Formula	Space group	Functional	Remark	Result	observed
La3Cu2In3	C2/m, no. 12	r2SCAN	-	energy above the convex hull 37 meV per atom; cohesive energy of the solid 3.82 eV/atom; total density of states (TDOS) at EF 0.85 per eV per atom; unenhanced Sommerfeld coefficient γ 16.00 mJ/(mol K²); calculated density 7.11 g/cc	-
La2Pd4AgSi3	P-4m2, no. 115	r2SCAN	-	energy above the convex hull 52 meV per atom; cohesive energy of the solid 4.92 eV/atom; total density of states (TDOS) at EF 0.52 per eV per atom; unenhanced Sommerfeld coefficient γ 12.3 mJ/(mol K²); calculated density 7.81 g/cc	-
Cd2PtPuO6	C2/m, no. 12	r²SCAN+U	-	energy above the convex hull 186 meV per atom; total density of states (TDOS) at EF 0.23 per eV per atom; unenhanced Sommerfeld coefficient γ 5.5 mJ/(mol K²); calculated density 8.76 g/cc; DOS at the Fermi level (SOC included) 0.31 per eV per atom	-
Pu2HBr3	C2/m, no. 12	r²SCAN+U	-	energy above the convex hull 1 meV per atom; total density of states (TDOS) at EF 0.73 per eV per atom; unenhanced Sommerfeld coefficient γ 10.32 mJ/(mol K²); calculated density 7.15 g/cc; DOS at the Fermi level (SOC included) 0.74 per eV per atom	-
AlAsO4	Cmmm	harmonic phonons in HSE06 (as a correction to r²SCAN's)	-	HSE06 ratio of the top to the bottom of the first phonon gap (1 if gapless) 1; zero-point vibrational energy calculated with HSE06 92.4 meV per atom; vibrational contribution to the entropy at T = 298 K at the HSE06 level 68.4 J/(mol K); harmonic vibrational specific heat Cv at T = 298 K calculated with HSE06 94.8 J/(mol K)	-
X1-Y2SiO5	-	r2SCAN	-	volume V at T = 300 K 12.62 Å^3/atom; density at 300 K 4.70 g/cc; static-lattice bulk modulus 151 GPa; B(0 K) 146 GPa; B(300 K) 145 GPa; heat capacity at constant pressure (T = 300 K) 145.6 J/(mol K)	Y2SiO5 (C2/c): volume = 13.83 Å³/atom (diffraction), bulk modulus = 108 GPa (polycrystal, impulse excitation); Y2SiO5 (monoclinic C2/c): density = 4.44 g/cm³ (single crystal)
D022 VAl3	I4/mmm	PBEsol+DMFT	-	Sommerfeld coefficient γ 3.096 mJ/(mol K²)	-
CsK2PdF5	P4/mbm, no. 127	r2SCAN	-	isochoric molar heat capacity at 50 K 74.7 J/(mol K); isochoric molar heat capacity at 100 K 137.7 J/(mol K); isochoric molar heat capacity at 200 K 185.4 J/(mol K); isochoric molar heat capacity at 298 K 203.4 J/(mol K); isochoric molar heat capacity at 600 K 218.7 J/(mol K); isochoric molar heat capacity at 1000 K 222.3 J/(mol K)	-
ThRh2Si2	I4/mmm, no. 139	r2SCAN	-	energy above the convex hull 0.0 meV per atom; cohesive energy of the solid 6.37 eV/atom; total density of states (TDOS) at EF 0.54 per eV per atom; unenhanced Sommerfeld coefficient γ 6.40 mJ/(mol K²); calculated density 9.62 g/cc; formation energy E_f calculated with spin–orbit coupling (SOC) -1.147 eV/atom	-
HfS2	P21/m, no. 11	r2SCAN	-	isochoric molar heat capacity at 50 K 15.9 J/(mol K); isochoric molar heat capacity at 100 K 36.9 J/(mol K); isochoric molar heat capacity at 200 K 60.0 J/(mol K); isochoric molar heat capacity at 298 K 67.2 J/(mol K); isochoric molar heat capacity at 600 K 72.9 J/(mol K); isochoric molar heat capacity at 1000 K 74.1 J/(mol K)	-
a-Ga2O3–SnO2–ZnO (24.2 mol% Ga2O3, 42.2 mol% SnO2, 33.5 mol% ZnO)	-	r²SCAN+rVV10	a learned potential made the glass	S_vib(300 K) 2.42 k_B per atom; zero-point energy 67.3 meV per atom	-
Ca8MgCu2	C2/m, no. 12	r2SCAN	-	energy above the convex hull 67 meV per atom; cohesive energy of the solid 2.38 eV/atom; total density of states (TDOS) at EF 0.73 per eV per atom; unenhanced Sommerfeld coefficient γ 18.9 mJ/(mol K²); calculated density 2.14 g/cc	-